Computed values

Compound & Symmetry & Method & Result & measured \\
\hline
RbPdF$_{5}$ & Imma, #74 & HSE & calculated minimum direct band gap 2.08 eV; calculated E$_{g}$^SOC 2.09 eV & - \\
Ba$_{4}$ZnO$_{5}$ & Imm2, #44 & HSE & calculated minimum direct band gap 2.83 eV & - \\
PbGd2I2 & P-3m1 & r2SCAN+rVV10 & calculated minimum direct band gap 0.62 eV; calculated E$_{g}$^SOC 0.00 eV & - \\
C$_{7}$H$_{5}$Br$_{2}$NO$_{2}$ & P$\bar{1}$, #2 & HSE & calculated minimum direct band gap 3.72 eV; calculated E$_{g}$^SOC 3.65 eV & - \\
sodium perruthenate & I4$_{1}$/a, #88 & HSE & calculated minimum direct band gap 1.80 eV & - \\
Hf(CN$_{2}$)F$_{2}$ & P4/mmm, #123 & r2SCANh & calculated minimum direct band gap 3.61 eV; calculated E$_{g}$^SOC 3.49 eV; density 3.84 g/cm^3; decomposition energy ΔE$_{d}$ (compound minus competing phases) 121 meV/atom & - \\
C$_{12}$H$_{9}$ClN$_{4}$Pt & C2/c, #15 & HSE & calculated minimum direct band gap 3.52 eV; calculated E$_{g}$^SOC 3.40 eV; calculated minimum vertical band gap in the presence of SOC 3.40 eV & - \\
orthorhombic silicon phosphide & Cmc2$_{1}$, #36 & r2SCAN0 & calculated minimum direct band gap 3.05 eV & band gap 1.71 eV \\
ordered Hg$_{0.5}$Cd$_{0.5}$Se & Pmn2$_{1}$, #31 & HSE & calculated minimum direct band gap 0.64 eV; calculated E$_{g}$^SOC 0.53 eV; calculated minimum vertical band gap in the presence of SOC 0.53 eV & - \\
BiCr$_{2}$O$_{5}$ & P2$_{1}$/c, #14 & HSE & calculated minimum direct band gap 2.42 eV & - \\
CsRbGeO$_{2}$Se & C2/m, #12 & HSE & calculated minimum direct band gap 3.85 eV; calculated E$_{g}$^SOC 3.80 eV & - \\
LiAgCuCl$_{4}$ & Imma, #74 & HSE & calculated minimum direct band gap 1.93 eV & - \\
Sr$_{2}$YbRuO$_{6}$ & P2$_{1}$/c, #14 & HSE & calculated minimum direct band gap 2.75 eV & - \\
CuIn$_{5}$S$_{8}$ & C2, #5 & HSE & calculated minimum direct band gap 1.45 eV; calculated E$_{g}$^SOC 1.44 eV & CuIn5S8 (alloy, Fd-3m): smallest direct gap 1.62 eV (300 K, photoresponse edge of a surface barrier), band gap 1.35 eV (0 K, intrinsic resistivity and Hall effect) \\
CaLaCoNbO$_{6}$ & P2$_{1}$, #4 & HSE & calculated minimum direct band gap 3.96 eV & - \\
Cs$_{5}$RuO$_{4}$F$_{2}$ & Amm2, #38 & r2SCAN+rVV10 & calculated minimum direct band gap 0.36 eV & - \\